Calculated properties

Q: What does Boltzmann equation in r2SCAN give for Sr<sub>2</sub>Pb<sub>3</sub>O<sub>8</sub> (C2/m)?
A: The proportion of κ<sub>L</sub> due to wave-like phonon tunnelling at 300 K (Boltzmann equation, r2SCAN) is 3.92 %, the anisotropy factor κ<sub>lat</sub>(max)/κ<sub>lat</sub>(min) at T = 300 K from the BTE with the r2SCAN meta-GGA is 1.37, the 300 K lattice thermal conductivity (LTC) in the lowest-κ direction from r2SCAN Boltzmann transport calculations is 4.88 W/m-K, the ⟨Γ/ω⟩ (phonon BTE, r2SCAN, 300 K) is 2.04 % and the average κ<sub>L</sub> (r2SCAN, 300 K) is 5.79 W/m-K.

In experiments on ZnSnAs0.5P1.5 (alloy, I-42d), the thermal conductivity is 2.2 W/(m K) (300 K, flash thermal diffusivity).
Q: What does Boltzmann equation in r2SCAN give for ordered ZnSnAs<sub>0.5</sub>P<sub>1.5</sub> (C2)?
A: The proportion of κ<sub>L</sub> due to wave-like phonon tunnelling at 300 K (Boltzmann equation, r2SCAN) is 0.27 %, the anisotropy factor κ<sub>lat</sub>(max)/κ<sub>lat</sub>(min) at T = 300 K from the BTE with the r2SCAN meta-GGA is 1.11, the 300 K lattice thermal conductivity (LTC) in the lowest-κ direction from r2SCAN Boltzmann transport calculations is 24.42 W/m-K, the ⟨Γ/ω⟩ (phonon BTE, r2SCAN, 300 K) is 0.62 % and the average κ<sub>L</sub> (r2SCAN, 300 K) is 25.6 W/m-K.

Experimentally, InSe (γ, R3m) has a thermal conductivity of 8.5 W/(m K) (in the basal plane).
Q: What does Boltzmann equation in r2SCAN+rVV10 give for β-indium monoselenide (P6<sub>3</sub>/mmc)?
A: The proportion of κ<sub>L</sub> due to wave-like phonon tunnelling at 300 K (Boltzmann equation, r2SCAN) is 0.54 %, the lattice thermal conductivity anisotropy κ<sub>max</sub>/κ<sub>min</sub> at 300 K (dispersion-corrected r2SCAN) is 7.6, the 300 K lattice thermal conductivity (LTC) in the lowest-κ direction from r2SCAN Boltzmann transport calculations is 1.38 W/m-K, the mean relative phonon linewidth at 300 K (dispersion-corrected r2SCAN) is 0.9 % and the isotropic average of the lattice thermal conductivity tensor at 300 K (Boltzmann transport, r2SCAN meta-GGA) is 7.43 W/m-K.

Q: What does Boltzmann equation in r2SCAN+rVV10 give for ordered MgTe<sub>0.8</sub>S<sub>0.2</sub> (I-4m2)?
A: The proportion of κ<sub>L</sub> due to wave-like phonon tunnelling at 300 K (Boltzmann equation, r2SCAN) is 1.29 %, the anisotropy factor κ<sub>lat</sub>(max)/κ<sub>lat</sub>(min) at T = 300 K from the BTE with the r2SCAN meta-GGA is 1.54, the minimum over directions of the lattice thermal conductivity (LTC) at 300 K using r²SCAN with a dispersion correction is 5.60 W/m-K, the ⟨Γ/ω⟩ (phonon BTE, r2SCAN, 300 K) is 0.91 % and the isotropic average of the lattice thermal conductivity tensor at 300 K (Boltzmann transport, r2SCAN meta-GGA) is 7.62 W/m-K.

Task: estimate the Boltzmann equation in r2SCAN result for La<sub>3</sub>Au<sub>3</sub>Bi<sub>4</sub> (I-43d).
Answer: proportion of κ<sub>L</sub> due to wave-like phonon tunnelling at 300 K (Boltzmann equation, r2SCAN) 9.25 %, anisotropy factor κ<sub>lat</sub>(max)/κ<sub>lat</sub>(min) at T = 300 K from the BTE with the r2SCAN meta-GGA 1.00, 300 K lattice thermal conductivity (LTC) in the lowest-κ direction from r2SCAN Boltzmann transport calculations 1.32 W/m-K, ⟨Γ/ω⟩ (phonon BTE, r2SCAN, 300 K) 1.66 % and average κ<sub>L</sub> (r2SCAN, 300 K) 1.32 W/m-K

Q: What does Boltzmann equation in r2SCAN give for antiperovskite Ca<sub>3</sub>BiN?
A: The proportion of κ<sub>L</sub> due to wave-like phonon tunnelling at 300 K (Boltzmann equation, r2SCAN) is 5.35 %, the anisotropy factor κ<sub>lat</sub>(max)/κ<sub>lat</sub>(min) at T = 300 K from the BTE with the r2SCAN meta-GGA is 1.00, the 300 K lattice thermal conductivity (LTC) in the lowest-κ direction from r2SCAN Boltzmann transport calculations is 5.12 W/m-K, the ⟨Γ/ω⟩ (phonon BTE, r2SCAN, 300 K) is 2.07 % and the isotropic average of the lattice thermal conductivity tensor at 300 K (Boltzmann transport, r2SCAN meta-GGA) is 5.12 W/m-K.

In experiments on PbTiO3 (P4mm), the thermal conductivity is 2 W/(m K) (single crystal).
Task: estimate the Boltzmann equation in r2SCAN result for pre-perovskite PbTiO3 (I4/m).
Answer: proportion of κ<sub>L</sub> due to wave-like phonon tunnelling at 300 K (Boltzmann equation, r2SCAN) 29.00 %, anisotropy factor κ<sub>lat</sub>(max)/κ<sub>lat</sub>(min) at T = 300 K from the BTE with the r2SCAN meta-GGA 2.72, 300 K lattice thermal conductivity (LTC) in the lowest-κ direction from r2SCAN Boltzmann transport calculations 1.10 W/m-K, ⟨Γ/ω⟩ (phonon BTE, r2SCAN, 300 K) 4.80 % and average κ<sub>L</sub> (r2SCAN, 300 K) 1.73 W/m-K

Q: What does Boltzmann equation in r2SCAN give for ZrNF (zirconium nitride fluoride) (P2<sub>1</sub>/c)?
A: The proportion of κ<sub>L</sub> due to wave-like phonon tunnelling at 300 K (Boltzmann equation, r2SCAN) is 6.90 %, the anisotropy factor κ<sub>lat</sub>(max)/κ<sub>lat</sub>(min) at T = 300 K from the BTE with the r2SCAN meta-GGA is 2.01, the 300 K lattice thermal conductivity (LTC) in the lowest-κ direction from r2SCAN Boltzmann transport calculations is 4.59 W/m-K, the ⟨Γ/ω⟩ (phonon BTE, r2SCAN, 300 K) is 2.22 % and the isotropic average of the lattice thermal conductivity tensor at 300 K (Boltzmann transport, r2SCAN meta-GGA) is 7.09 W/m-K.

Task: estimate the Boltzmann equation in r2SCAN+rVV10 result for PbSn<sub>2</sub>GeTe<sub>4</sub> (Cm).
Answer: proportion of κ<sub>L</sub> due to wave-like phonon tunnelling at 300 K (Boltzmann equation, r2SCAN) 20.02 %, anisotropy factor κ<sub>lat</sub>(max)/κ<sub>lat</sub>(min) at T = 300 K from the BTE with the r2SCAN meta-GGA 1.30, 300 K lattice thermal conductivity (LTC) in the lowest-κ direction from r2SCAN Boltzmann transport calculations 0.97 W/m-K, ⟨Γ/ω⟩ (phonon BTE, r2SCAN, 300 K) 3.81 % and isotropic average of the lattice thermal conductivity tensor at 300 K (Boltzmann transport, r2SCAN meta-GGA) 1.15 W/m-K

Task: estimate the Boltzmann equation in r2SCAN result for Sr<sub>2</sub>Ca<sub>2</sub>As<sub>2</sub>O (I4/mmm).
Answer: proportion of κ<sub>L</sub> due to wave-like phonon tunnelling at 300 K (Boltzmann equation, r2SCAN) 3.35 %, anisotropy factor κ<sub>lat</sub>(max)/κ<sub>lat</sub>(min) at T = 300 K from the BTE with the r2SCAN meta-GGA 1.41, 300 K lattice thermal conductivity (LTC) in the lowest-κ direction from r2SCAN Boltzmann transport calculations 3.04 W/m-K, ⟨Γ/ω⟩ (phonon BTE, r2SCAN, 300 K) 1.65 % and average κ<sub>L</sub> (r2SCAN, 300 K) 3.87 W/m-K

Task: estimate the Boltzmann equation in r2SCAN result for ZnBeO<sub>2</sub> (I-42d).
Answer: proportion of κ<sub>L</sub> due to wave-like phonon tunnelling at 300 K (Boltzmann equation, r2SCAN) 1.14 %, anisotropy factor κ<sub>lat</sub>(max)/κ<sub>lat</sub>(min) at T = 300 K from the BTE with the r2SCAN meta-GGA 1.20, minimum over directions of the r2SCAN lattice thermal conductivity (LTC) at 300 K 23.44 W/m-K, ⟨Γ/ω⟩ (phonon BTE, r2SCAN, 300 K) 0.89 % and isotropic average of the lattice thermal conductivity tensor at 300 K (Boltzmann transport, r2SCAN meta-GGA) 26.59 W/m-K

Q: What does Boltzmann equation in r2SCAN give for isokite (CaMg(PO<sub>4</sub>)F)?
A: The proportion of κ<sub>L</sub> due to wave-like phonon tunnelling at 300 K (Boltzmann equation, r2SCAN) is 32.34 %, the anisotropy factor κ<sub>lat</sub>(max)/κ<sub>lat</sub>(min) at T = 300 K from the BTE with the r2SCAN meta-GGA is 1.15, the 300 K lattice thermal conductivity (LTC) in the lowest-κ direction from r2SCAN Boltzmann transport calculations is 1.85 W/m-K, the ⟨Γ/ω⟩ (phonon BTE, r2SCAN, 300 K) is 7.72 % and the average κ<sub>L</sub> (r2SCAN, 300 K) is 2.02 W/m-K.

Q: What does Boltzmann equation in r2SCAN give for ordered Sr<sub>0.5</sub>Ca<sub>0.5</sub>O (P4/mmm)?
A: The proportion of κ<sub>L</sub> due to wave-like phonon tunnelling at 300 K (Boltzmann equation, r2SCAN) is 4.00 %, the anisotropy factor κ<sub>lat</sub>(max)/κ<sub>lat</sub>(min) at T = 300 K from the BTE with the r2SCAN meta-GGA is 1.12, the minimum over directions of the r2SCAN lattice thermal conductivity (LTC) at 300 K is 6.30 W/m-K, the ⟨Γ/ω⟩ (phonon BTE, r2SCAN, 300 K) is 6.40 % and the isotropic average of the lattice thermal conductivity tensor at 300 K (Boltzmann transport, r2SCAN meta-GGA) is 6.80 W/m-K.

Q: What does Boltzmann equation in r2SCAN give for Ba<sub>2</sub>ZnAs<sub>2</sub> (Ibam)?
A: The proportion of κ<sub>L</sub> due to wave-like phonon tunnelling at 300 K (Boltzmann equation, r2SCAN) is 8.29 %, the ratio of the largest to the smallest principal lattice thermal conductivity at 300 K calculated with r2SCAN is 1.53, the minimum over directions of the r2SCAN lattice thermal conductivity (LTC) at 300 K is 1.15 W/m-K, the mean fractional phonon linewidth ⟨Γ/ω⟩ at T = 300 K from r²SCAN is 2.6 % and the isotropic average of the lattice thermal conductivity tensor at 300 K (Boltzmann transport, r2SCAN meta-GGA) is 1.44 W/m-K.